According to r2SCAN, AlCo<sub>6</sub>Sc<sub>5</sub> (space group Cmmm) has a formation energy relative to the convex hull of 27 meV/atom, a cohesive energy of the solid of 4.65 eV/atom, a DOS at the Fermi level of 0.25 per eV per atom, a band-structure Sommerfeld coefficient γ<sub>band</sub> of 7.1 mJ/(mol K²) and a ρ of 5.69 g/cm^3.

According to r2SCAN, Rh<sub>2</sub>Sc<sub>7</sub>Te<sub>2</sub> (space group Imm2) has a formation energy relative to the convex hull of 4 meV/atom, a cohesive energy of the solid of 4.87 eV/atom, a DOS at the Fermi level of 0.74 per eV per atom, a band-structure Sommerfeld coefficient γ<sub>band</sub> of 19.1 mJ/(mol K²), a ρ of 5.31 g/cm^3 and a formation energy per atom including spin-orbit coupling of -0.899 eV/atom.

At the r2SCAN level, NbZr<sub>3</sub>Hf (space group P-1) shows a formation energy relative to the convex hull of 99 meV/atom, a cohesive energy of the solid of 5.89 eV/atom, a DOS at the Fermi level of 1.17 per eV per atom, a band-structure Sommerfeld coefficient γ<sub>band</sub> of 13.80 mJ/(mol K²), a ρ of 8.23 g/cm^3 and a formation energy per atom including spin-orbit coupling of 0.079 eV/atom.

According to r2SCAN, Ir<sub>12</sub>Ba<sub>7</sub>B<sub>12</sub> (space group R-3m) has a formation energy relative to the convex hull of 0.0 meV/atom, a cohesive energy of the solid of 6.21 eV/atom, a DOS at the Fermi level of 0.24 per eV per atom, a band-structure Sommerfeld coefficient γ<sub>band</sub> of 17.7 mJ/(mol K²), a ρ of 9.91 g/cm^3 and a formation energy per atom including spin-orbit coupling of -0.583 eV/atom.

At the r2SCAN level, LaSc2Zn (space group P4/mmm) shows a formation energy relative to the convex hull of 68 meV/atom, a cohesive energy of the solid of 3.52 eV/atom, a DOS at the Fermi level of 0.67 per eV per atom, a band-structure Sommerfeld coefficient γ<sub>band</sub> of 6.28 mJ/(mol K²) and a ρ of 5.01 g/cm^3.

At the r2SCAN level, Fe<sub>4</sub>ZrB<sub>2</sub> (space group P4<sub>2</sub>/mnm) shows a formation energy relative to the convex hull of 152 meV/atom, a cohesive energy of the solid of 5.55 eV/atom, a DOS at the Fermi level of 0.52 per eV per atom, a band-structure Sommerfeld coefficient γ<sub>band</sub> of 8.61 mJ/(mol K²) and a ρ of 7.24 g/cm^3.

According to r2SCAN, Ta2Nb10RuAu3 (space group Pmmm) has a formation energy relative to the convex hull of 17 meV/atom, a cohesive energy of the solid of 6.21 eV/atom, a DOS at the Fermi level of 1.14 per eV per atom, a band-structure Sommerfeld coefficient γ<sub>band</sub> of 43.0 mJ/(mol K²), a ρ of 11.72 g/cm^3 and a formation energy per atom including spin-orbit coupling of -0.190 eV/atom.

According to r2SCAN, Y<sub>8</sub>C<sub>3</sub>As<sub>2</sub> (space group C2/m) has a formation energy relative to the convex hull of 121 meV/atom, a cohesive energy of the solid of 5.46 eV/atom, a DOS at the Fermi level of 0.47 per eV per atom, a band-structure Sommerfeld coefficient γ<sub>band</sub> of 14.4 mJ/(mol K²) and a ρ of 4.73 g/cm^3.

At the r2SCAN level, CaTi2N3 (space group Immm) shows a formation energy relative to the convex hull of 28 meV/atom, a cohesive energy of the solid of 6.02 eV/atom, a DOS at the Fermi level of 0.42 per eV per atom, a band-structure Sommerfeld coefficient γ<sub>band</sub> of 5.94 mJ/(mol K²) and a ρ of 4.15 g/cm^3.

At the r2SCAN level, BaSrPd2P2 (space group P-3m1) shows a formation energy relative to the convex hull of 18 meV/atom, a cohesive energy of the solid of 4.23 eV/atom, a DOS at the Fermi level of 0.50 per eV per atom, a band-structure Sommerfeld coefficient γ<sub>band</sub> of 7.14 mJ/(mol K²) and a ρ of 5.96 g/cm^3.

At the r2SCAN level, AuPtHf<sub>2</sub> (space group P2<sub>1</sub>/m) shows a formation energy relative to the convex hull of 25 meV/atom, a cohesive energy of the solid of 6.33 eV/atom, a DOS at the Fermi level of 0.60 per eV per atom, a band-structure Sommerfeld coefficient γ<sub>band</sub> of 5.64 mJ/(mol K²), a ρ of 16.11 g/cm^3 and a formation energy per atom including spin-orbit coupling of -0.907 eV/atom.

According to r2SCAN, Sn<sub>4</sub>PtIr<sub>3</sub>Ca<sub>2</sub> (space group P-4m2) has a formation energy relative to the convex hull of 75 meV/atom, a cohesive energy of the solid of 4.98 eV/atom, a DOS at the Fermi level of 0.55 per eV per atom, a band-structure Sommerfeld coefficient γ<sub>band</sub> of 12.8 mJ/(mol K²), a ρ of 10.25 g/cm^3 and a formation energy per atom including spin-orbit coupling of -0.535 eV/atom.

According to r2SCAN, TaNi9As2 (space group P4/mmm) has a formation energy relative to the convex hull of 58 meV/atom, a cohesive energy of the solid of 4.81 eV/atom, a DOS at the Fermi level of 0.46 per eV per atom, a band-structure Sommerfeld coefficient γ<sub>band</sub> of 13.0 mJ/(mol K²), a ρ of 10.3 g/cm^3 and a formation energy per atom including spin-orbit coupling of -0.184 eV/atom.

At the r2SCAN level, Y2ScRu (space group Pnma) shows a formation energy relative to the convex hull of 21 meV/atom, a cohesive energy of the solid of 4.96 eV/atom, a DOS at the Fermi level of 0.55 per eV per atom, a band-structure Sommerfeld coefficient γ<sub>band</sub> of 5.20 mJ/(mol K²) and a ρ of 5.36 g/cm^3.

At the r2SCAN level, Ga<sub>6</sub>Mg<sub>22</sub>Sr (space group Fm-3m) shows a formation energy relative to the convex hull of 51 meV/atom, a cohesive energy of the solid of 2.03 eV/atom, a DOS at the Fermi level of 0.31 per eV per atom, a band-structure Sommerfeld coefficient γ<sub>band</sub> of 21.5 mJ/(mol K²) and a ρ of 2.64 g/cm^3.

At the r2SCAN level, AlTi<sub>2</sub>O (space group P6<sub>3</sub>/mmc) shows a formation energy relative to the convex hull of 64 meV/atom, a cohesive energy of the solid of 5.55 eV/atom, a DOS at the Fermi level of 0.60 per eV per atom, a band-structure Sommerfeld coefficient γ<sub>band</sub> of 5.64 mJ/(mol K²) and a ρ of 4.50 g/cm^3.

According to r2SCAN, InAuSr (space group Pnma) has a formation energy relative to the convex hull of 0.0 meV/atom, a cohesive energy of the solid of 3.28 eV/atom, a DOS at the Fermi level of 0.40 per eV per atom, a band-structure Sommerfeld coefficient γ<sub>band</sub> of 2.79 mJ/(mol K²), a ρ of 8.41 g/cm^3 and a formation energy per atom including spin-orbit coupling of -0.757 eV/atom.

According to r2SCAN, Zn<sub>7</sub>Cu<sub>2</sub>La<sub>3</sub> (space group R-3m) has a formation energy relative to the convex hull of 57 meV/atom, a cohesive energy of the solid of 2.79 eV/atom, a DOS at the Fermi level of 0.58 per eV per atom, a band-structure Sommerfeld coefficient γ<sub>band</sub> of 16.3 mJ/(mol K²) and a ρ of 7.35 g/cm^3.

According to r2SCAN, Al<sub>3</sub>Pt<sub>2</sub>Y<sub>2</sub> (space group C2/m) has a formation energy relative to the convex hull of 67 meV/atom, a cohesive energy of the solid of 5.42 eV/atom, a DOS at the Fermi level of 0.52 per eV per atom, a band-structure Sommerfeld coefficient γ<sub>band</sub> of 8.68 mJ/(mol K²), a ρ of 7.91 g/cm^3 and a formation energy per atom including spin-orbit coupling of -1.076 eV/atom.

According to r2SCAN, HfYbP<sub>2</sub> (space group R-3m) has a formation energy relative to the convex hull of 0.0 meV/atom, a cohesive energy of the solid of 5.39 eV/atom, a DOS at the Fermi level of 0.39 per eV per atom, a band-structure Sommerfeld coefficient γ<sub>band</sub> of 3.68 mJ/(mol K²), a ρ of 8.67 g/cm^3 and a formation energy per atom including spin-orbit coupling of -1.610 eV/atom.

According to r2SCAN, Zn<sub>9</sub>Rh<sub>2</sub>Sr<sub>3</sub> (space group Immm) has a formation energy relative to the convex hull of 44 meV/atom, a cohesive energy of the solid of 2.41 eV/atom, a DOS at the Fermi level of 0.45 per eV per atom, a band-structure Sommerfeld coefficient γ<sub>band</sub> of 14.7 mJ/(mol K²) and a ρ of 6.37 g/cm^3.

At the r²SCAN+rVV10 level, BiIn<sub>2</sub> (space group P6<sub>3</sub>/mmc) shows a formation energy relative to the convex hull of 48 meV/atom, a cohesive energy of the solid of 2.59 eV/atom, a DOS at the Fermi level of 0.42 per eV per atom, a band-structure Sommerfeld coefficient γ<sub>band</sub> of 2.94 mJ/(mol K²), a ρ of 8.58 g/cm^3 and a formation energy per atom including spin-orbit coupling of 0.023 eV/atom. Experimentally, it has a Sommerfeld coefficient of 10.62 mJ/(mol K²) (at a low temperature, by relaxation calorimetry, on a polycrystal).

According to r²SCAN+rVV10, EuK<sub>2</sub>P<sub>2</sub>S<sub>7</sub> (space group C2) has a formation energy relative to the convex hull of 13 meV/atom, a cohesive energy of the solid of 3.85 eV/atom, a DOS at the Fermi level of 0.34 per eV per atom, a band-structure Sommerfeld coefficient γ<sub>band</sub> of 9.6 mJ/(mol K²) and a ρ of 2.74 g/cm^3.

At the r2SCAN level, Ga<sub>3</sub>Rh<sub>4</sub>Fe (space group P4/mmm) shows a formation energy relative to the convex hull of 0.0 meV/atom, a cohesive energy of the solid of 5.01 eV/atom, a DOS at the Fermi level of 0.28 per eV per atom, a band-structure Sommerfeld coefficient γ<sub>band</sub> of 5.20 mJ/(mol K²) and a ρ of 10.44 g/cm^3.